| formula | space group | system | expt. | theory | remark | result |
|---|---|---|---|---|---|---|
| monoclinic Sc₆CSe₃S₂ | #12 | - | - | r2SCAN | - | states at the Fermi level 0.43 per eV per atom |
| monoclinic Zr₄N₃ | #12 | - | - | r2SCAN | - | plasma frequency 3.58 eV; rms Fermi velocity 4.40 ×10⁵ m/s; resistivity times mean free path 17.7 ×10⁻¹⁶ Ω m²; lowest plasma frequency 3.17 eV; highest plasma frequency 4.12 eV; resistivity times mean free path along best axis 13.4 ×10⁻¹⁶ Ω m² |
| tetragonal WCaO₄ | #88 | +1% uniaxial strain along [001] | - | MACE-MPA-0 (machine-learned potential) | - | energy relative to the unstrained cell 0.367 meV/atom; uniaxial stress, positive in tension 0.863 GPa |
| PtTeSe/InSe bilayer | - | - | - | r2SCAN+rVV10 with HSE06 band edges | - | electron barrier from the lower sheet into the upper -0.399 eV |
| monoclinic RhNb₂Si₂ | #12 | - | - | r2SCAN | - | reflectance (450 nm) 53 %; reflectance (550 nm) 53 %; reflectance (633 nm) 56 %; reflectance (650 nm) 55 % |
| hexagonal SnAu₂Ca | #194 | - | - | r2SCAN | - | volume 22 Å³ per atom |
| monoclinic Pt₄La₂Ge₃P | #6 | - | - | r2SCAN | - | mean Bader basin volume (La) 20.6 Å³; mean Bader basin volume (Pt) 21.8 Å³; mean Bader basin volume (Ge) 15.5 Å³; mean Bader basin volume (P) 15.6 Å³ |
| Nb2Te3S | P3m1 | - | - | r2SCAN+rVV10 | - | net spin moment (with spin-orbit coupling) 1.60 μB per formula unit |
| Sn4AsTe2S | P2/m | - | - | r2SCAN+rVV10 | - | states at the Fermi level per eV per atom of its element (S 3p) 0.18 |
| tetragonal AlGaSb₂ | #115 | - | - | HSE06 | - | theoretical band gap 1.1 eV |
| monoclinic WCaBa₂O₆ | #12 | - | WCaBa2O6 (I4/m): band gap 3.6 eV (powder, diffuse reflectance) | r2SCAN | - | theoretical least direct gap with spin-orbit coupling 3.34 eV |
| cubic TlLu₃C | #221 | - | - | SCAN | - | density of states within about 0.2 eV of the Fermi level 0.082 states/eV per atom |
| cubic NiCaRb₂Br₆ | #225 | - | - | HSE06 | - | theoretical band gap 3.5 eV |
| cubic PtNa₂H₆ | #225 | point defect Pt_Na, in equilibrium with the phases into which the crystal would decompose | - | r2SCAN with HSE06 band edges | - | formation energy with Fermi level at valence band top (charge -3) 15.87 eV |
| Ca2Mg6In3 | P-62m | - | - | r2SCAN | - | volume 27 Å³ per atom |
| tetragonal Ni₄Hf₃Sb₄ | #121 | mobile holes (h⁺) | - | r2SCAN + SOC | The undoped crystal's own electrons and holes change the coefficient by 10 μV/K or more up to 10¹⁸ per cm³ at 600 K and up to 10¹⁹ at 900 K, and the second set's often at heavier doping and lower temperature too. Those values, of which some even have their sign reversed, hang on the gap, and on giving electrons and holes the same relaxation time. HSE06 gives these bands a gap of 0.84 eV | Seebeck coefficient at 300 K (doping 1e+18 per cm³) 648 μV/K; Seebeck coefficient at 300 K (doping 1e+19 per cm³) 450 μV/K; Seebeck coefficient at 300 K (doping 1e+20 per cm³) 256 μV/K; Seebeck coefficient at 300 K (doping 1e+21 per cm³) 88 μV/K |
| tetragonal CdRb₂Cl₂F₂ | #139 | - | - | HSE06 | - | theoretical band gap 5.4 eV |
| AuN2Te | P-1 | - | - | HSE06 + SOC | - | undoped conductivity over relaxation time (600 K) 0.00028 ×10¹⁸ per Ω m s; undoped conductivity over relaxation time (900 K) 0.016 ×10¹⁸ per Ω m s |
| orthorhombic SnPdHf | #63 | - | - | PBEsol | - | bulk modulus 147 GPa |
| monoclinic C₉H₇NO₄Zn | #15 | point defect Vac_N | - | r2SCAN+rVV10 with HSE06 band edges | - | transition level above valence band (+1/0) 0.70 eV; transition level below conduction band (+1/0) 4.00 eV; transition level above valence band (0/-1) 3.10 eV; transition level below conduction band (0/-1) 1.59 eV |
| hexagonal Ga₃Pd₂Y | #191 | - | - | r2SCAN | - | wavelength (dip in reflectance) 440 nm; reflectance (dip in reflectance) 38 % |
| Fm-3m Ag(100) on C2/c SrAl4O7(100) | - | - | - | r2SCAN+rVV10 | - | shortest distance across 2.38 Å; interface dipole 1.56 eV |
| monoclinic CrTl₂S₃ | #15 | - | - | r2SCAN+rVV10 shifted to the HSE06 gap | - | theoretical onset above band gap 0.29 eV; onset of direct absorption at 10 per μm 1.46 eV; direct absorption at 589 nm 24 per μm; efficiency of an ideal solar cell 0.5 μm thick by direct absorption 19.2 % |
| orthorhombic ScLa₃O₆ | #36 | at 600 K | - | r2SCAN | - | lattice thermal conductivity 1.6 W/(m K); isotopically pure lattice thermal conductivity 1.6 W/(m K); lattice thermal conductivity in 100 nm grains 1.4 W/(m K); lattice thermal diffusivity 0.68 mm²/s; isochoric heat capacity 2.42 MJ/(m³ K); heat capacity weighted anharmonic linewidth percent of frequency 6.4 |